First-principles data

| Compound | Space group | System | experiment | Functional | Remark | Result |
|---|---|---|---|---|---|---|
| Cu$_{12}$PtO$_{4}$(PO$_{4}$)$_{3}$ | No. 8 | - | - | r2SCAN meta-GGA | - | formation energy -1.05 eV/atom |
| CaCo$_{6}$Ga$_{6}$ | No. 71 | - | - | r2SCAN meta-GGA | - | formation energy -0.24 eV/atom |
| TiCu$_{4}$Al | No. 65 | - | - | r2SCAN meta-GGA | - | bulk modulus 155 GPa |
| TiSi$_{2}$O$_{6}$ | No. 15 | hydrogen interstitial, in the growth limit that most favours this defect | - | r2SCAN with HSE06 band edges | further charges may be stable | E$_{form}$ (E$_{F}$ at midgap) 0.20 eV |
| La$_{4}$Pt$_{3}$Te | No. 63 | - | - | r2SCAN+rVV10 | - | bulk modulus 77 GPa |
| orthorhombic PdSi | - | - | volume = 14.51 Å³/atom (diffraction) | r2SCAN+SOC | - | volume per atom 14.8 Å³/atom |
| Nd$_{4}$B$_{4}$O$_{11}$F$_{2}$ | No. 15 | - | - | r2SCAN meta-GGA | without LO-TO splitting | ω$_{max}$(Γ) 1383 cm⁻¹ |
| Ce2Ti2O7 | Fd-3m | - | - | r2SCAN+U | - | volume per atom 12.7 Å³/atom |
| V$_{2}$Cl$_{3}$F | No. 12 | - | - | HSE06 hybrid DFT | - | calculated bandgap 4.24 eV |
| wurtzite ZnS | No. 186 | holes | - | HSE06+SOC | - | maximum PF/τ at room temperature with a Seebeck coefficient of at least 100 μV/K in magnitude 9.2 ×10¹⁰ W/(m K² s) |
| CuCdAlTe3 | Cm | holes | - | r2SCAN+SOC | The undoped crystal's own electrons and holes change the coefficient by 10 μV/K or more up to 10¹⁸ per cm³ at 900 K, and the second set's often at heavier doping and lower temperature too. Those values hang on the gap, and on giving electrons and holes the same relaxation time. r2SCAN usually makes a gap too narrow. HSE06 gives these bands a gap of 1.36 eV | (PF/τ)_max (300 K) 6.6 ×10¹⁰ W/(m K² s); (PF/τ)_max (600 K) 18 ×10¹⁰ W/(m K² s); (PF/τ)_max (900 K) 30 ×10¹⁰ W/(m K² s) |
| Zr$_{2}$PdCu | No. 123 | - | - | r2SCAN meta-GGA | - | ρλ along the worst axis 11.2 ×10⁻¹⁶ Ω m² |
| Y$_{4}$AuBiSe$_{2}$ | No. 10 | - | - | r2SCAN+rVV10 | - | nearest-neighbour Y–Se distance 2.87 Å; nearest-neighbour Y–Au distance 2.95 Å; nearest-neighbour Y–Bi distance 3.05 Å |
| NaSr$_{3}$SbO$_{6}$ | No. 167 | evaluated at temperature T = 300 K | - | r2SCAN meta-GGA | - | frequency at 50% cumulative lattice thermal conductivity 61 cm⁻¹; frequency at 90% cumulative lattice thermal conductivity 161 cm⁻¹ |
| K$_{2}$LiScI$_{2}$Br$_{4}$ | No. 87 | biaxially strained by -0.75% in the (110) plane | - | DFT (PBEsol) | - | lowest ω$_{opt}$(Γ) (< 0 if imaginary) 15.23 cm⁻¹; average high-frequency dielectric constant 3.919; directionally averaged long-wavelength refractive index 1.980 |
| Ca$_{4}$Mg$_{4}$Fe$_{3}$H$_{22}$ | No. 215 | - | - | r2SCAN meta-GGA | signs depend on the cell's orientation | piezoelectric constant e$_{14}$ 0.19 C/m2 |
| CuAlSnS$_{4}$ | No. 74 | evaluated at temperature T = 300 K | - | r2SCAN meta-GGA | - | percentage ratio of third-order to harmonic forces under classical thermal sampling 17; percentage contribution of four-phonon processes to the scattering of heat-carrying phonons 7; coherences' conductivity κ$_{C}$ as a percentage of total lattice thermal conductivity 4 |
| Y$_{3}$Ag$_{5}$Al$_{6}$ | No. 71 | - | - | r2SCAN meta-GGA | - | density of states at the Fermi energy 0.39 per eV per atom |
| Mg$_{6}$GaBi$_{3}$ | No. 55 | - | - | r2SCAN+rVV10 | - | formation energy -0.18 eV/atom |
| Y$_{2}$PtGe | No. 11 | fluorine interstitial | - | r2SCAN meta-GGA | - | E$_{bind}$ (single F interstitial) 4.31 eV; effective volume of one added fluorine atom 5.2 Å^3; net cell magnetic moment change ΔM for one added F atom 0.00 Bohr magnetons |
| Zr$_{3}$Rh$_{5}$Si$_{2}$ | No. 127 | - | - | r2SCAN meta-GGA | - | volume per atom 15.9 Å³/atom |
| ZrOSe | No. 198 | titanium on the zirconium site | - | r2SCAN, against HSE06's band edges | - | acceptor level above the VBM 1.99 eV; deepest defect level measured from the nearest band edge 0.96 eV |
| RbCdBiBr$_{3}$Cl$_{3}$ | No. 1 | - | - | SOGGA | - | lowest ω$_{opt}$(Γ) (< 0 if imaginary) 25.09 cm⁻¹ |
| YMg5Ag6 | P2/m | - | - | r2SCAN meta-GGA | - | second-order elastic constant C$_{11}$ 120 GPa; second-order elastic constant C$_{12}$ 56.3 GPa; second-order elastic constant C$_{13}$ 27.3 GPa; second-order elastic constant C$_{22}$ 88.9 GPa; second-order elastic constant C$_{23}$ 64.1 GPa; second-order elastic constant C$_{33}$ 118 GPa |
| Y4TiSi2O9F6 | Cmcm | - | - | r2SCAN meta-GGA | - | electron effective mass m* 4.10 m₀ |
| Sb$_{2}$TeS$_{2}$ | No. 12 | - | - | r2SCAN and r2SCAN+rVV10 | - | total (electronic + ionic) dielectric constant 39.9 |
| Ba$_{3}$Al$_{10}$TiO$_{20}$ | No. 12 | - | - | r2SCAN meta-GGA | - | one-dimensional r.m.s. amplitude of vibration of barium atoms at 298 K 0.089 Å; one-dimensional r.m.s. amplitude of vibration of aluminum atoms at 298 K 0.065 Å; one-dimensional r.m.s. amplitude of vibration of titanium atoms at 298 K 0.065 Å; one-dimensional r.m.s. amplitude of vibration of oxygen atoms at 298 K 0.082 Å |
| hexagonal ruthenium(0001) on orthorhombic Rb$_{2}$PtS$_{2}$(011) | - | - | - | r2SCAN+rVV10 with HSE06 band edges | this method failed a lab check: a barrier's change between two metals on one substrate | Schottky barrier height for electrons 0.404 eV; Schottky barrier height for holes 2.01 eV |
| Sc$_{4}$FeSb | No. 15 | - | - | r2SCAN meta-GGA | - | second-order elastic constant C$_{11}$ 126 GPa; second-order elastic constant C$_{12}$ 22.9 GPa; second-order elastic constant C$_{13}$ 39.5 GPa; second-order elastic constant C$_{22}$ 118 GPa; second-order elastic constant C$_{23}$ 49.4 GPa; second-order elastic constant C$_{33}$ 113 GPa |
| Pa$_{2}$CuAu$_{3}$ | No. 191 | - | - | r2SCAN meta-GGA | the magnetic order is undecided | total magnetic moment per atom 0.00 μ_B/atom |
| RbCrI$_{3}$(100) surface | No. 15 | top layer I, then Rb | - | r2SCAN+U+rVV10 | - | half the trace of the surface stress tensor (tensile positive) 0.2 N/m |
| beta-MnB(001) surface | - | top layer MnB, then MnB | - | r2SCAN meta-GGA | - | atom-projected moment m of the Mn atoms closest to the surface 2.85 Bohr magnetons |